Eu2HI2F in P-4m2, No. 115
functional: r2SCAN+rVV10 shifted to the HSE06 gap
refractive index at long wavelengths: 2.03
electronic permittivity: 4.11
refractive index at 589 nm: 2.11
birefringence at long wavelengths: 0.044
birefringence at 589 nm: 0.045
Abbe number: 15

CuFeCr4S8 in F-43m, No. 216
functional: r2SCAN shifted to the HSE06 gap
refractive index at long wavelengths: 3.40
electronic permittivity: 11.6
refractive index at 589 nm: 3.97
onset of direct absorption at 1 per μm: 1.49 eV
calculated onset above band gap: 0.44 eV
onset of direct absorption at 10 per μm: 1.63 eV
measured: Fe0.5Cu0.5Cr2S4 (alloy, Fd-3m): electronic permittivity 15.5 (infrared reflectivity fit with Drude)

Mn3Ga2Cl8 in C2/m, No. 12
functional: r2SCAN+U+rVV10 shifted to the HSE06 gap
refractive index at long wavelengths: 1.89
electronic permittivity: 3.59
refractive index at 589 nm: 1.95
birefringence at long wavelengths: 0.032
birefringence at 589 nm: 0.038
Abbe number: 24

La2(CN2)NI in Cmmm, No. 65
functional: r2SCAN shifted to the HSE06 gap
refractive index at long wavelengths: 2.28
electronic permittivity: 5.18
refractive index at 589 nm: 2.37
birefringence at long wavelengths: 0.136
birefringence at 589 nm: 0.141
onset of direct absorption at 1 per μm: 3.26 eV

YVF5 in C2/c, No. 15
functional: r2SCAN+U shifted to the HSE06 gap
refractive index at long wavelengths: 1.49
electronic permittivity: 2.22
refractive index at 589 nm: 1.50
birefringence at long wavelengths: 0.040
birefringence at 589 nm: 0.046
Abbe number: 55

Rb2GeP2 in Ibam, No. 72
functional: r2SCAN+rVV10 shifted to the HSE06 gap
refractive index at long wavelengths: 2.39
electronic permittivity: 5.69
refractive index at 589 nm: 2.64
birefringence at long wavelengths: 0.333
birefringence at 589 nm: 0.449
onset of direct absorption at 1 per μm: 2.35 eV

C11H18O3 in P21
functional: r2SCAN+rVV10 shifted to the HSE06 gap
refractive index at long wavelengths: 1.59
electronic permittivity: 2.52
refractive index at 589 nm: 1.60
birefringence at long wavelengths: 0.098
birefringence at 589 nm: 0.107
Abbe number: 56

CsAg2BiS3 in P2_1/c, No. 14
functional: r2SCAN+rVV10 shifted to the HSE06 gap
refractive index at long wavelengths: 2.78
electronic permittivity: 7.75
refractive index at 589 nm: 3.20
birefringence at long wavelengths: 0.121
birefringence at 589 nm: 0.250
onset of direct absorption at 1 per μm: 2.27 eV